First-principles data

formula  symmetry  system  functional  result  measured
La3Cu4Si4  Immm  -  r²SCAN  mean Bader charge (La) 1.52 e; mean Bader charge (Cu) -0.44 e; mean Bader charge (Si) -0.69 e  -
HfTe4  P21/m, #11  -  r2SCAN+rVV10  density 6.90 g/cm³; cohesive energy 3.91 eV/atom  -
Mg2Ga2Al  P4/mbm  -  r²SCAN  field gradient Vzz (Mg) 0.64 ×10²¹ V/m²; field gradient's asymmetry (Mg) 0.08; quadrupole coupling size (Mg) 3.08 MHz; highest NQR line (Mg) 0.924 MHz; field gradient Vzz (Al) 2.10 ×10²¹ V/m²; field gradient's asymmetry (Al) 0.00  -
C4H3CuI2N2  P212121, #19  -  r2SCAN+rVV10  energy above hull 299 meV/atom; cohesive energy 4.47 eV/atom; density 3.43 g/cm³; formation energy with spin-orbit coupling 0.071 eV/atom  -
Pd  Fm-3m, #225  -  r²SCAN  magnetic moment 0.4 μB/atom  -
W3MoS8  P-6m2, #187  V_W, Wyckoff 1a (0, 0, 0), at the chemical potential limit that most favors the defect  r2SCAN+rVV10 with HSE06 band edges  formation energy with Fermi level at valence band top (charge 0) 4.09 eV; formation energy with Fermi level at valence band top (charge -1) 4.48 eV; formation energy with Fermi level at valence band top (charge -2) 5.16 eV  -
VB  I41/amd, #141  -  MACE-MPA-0 (machine-learned potential)  formation energy -0.8 eV/atom  VB (Cmcm): formation enthalpy = -138.49 kJ/mol, or -0.71768 eV/atom (298 K)
C28H24N2O4S4  P-1, #2  -  HSE06+D3  lattice constant a 4.773 Å; lattice constant b 11.04 Å; lattice constant c 12.81 Å; density 1.502 g/cm³; mean distance to the nearest neighbour 1.200 Å  -
GaAl2As3  P3m1, #156  biaxially strained by +3.6% in the (0001) plane  HSE06  electron effective mass 0.11 m_e  -
NaYS2  R-3m, #166  -  r²SCAN  volume 23 Å³/atom  volume = 22.49 Å³/atom (302 K, diffraction)
SrZnFe(PO4)2  P-1, #2  -  r2SCAN+U  shear modulus 40.9 GPa; Young's modulus 106 GPa; Poisson ratio 0.30; density 4.25 g/cm³; hydrostatic bulk modulus 86.4 GPa; universal anisotropy index 0.49  -
SiC  P3m1, #156  +3% strain along the [11-20] axis, no transverse cell relaxation  Vashishta (force field)  lowest optical phonon at the zone centre (negative if imaginary) 150.0 cm⁻¹  -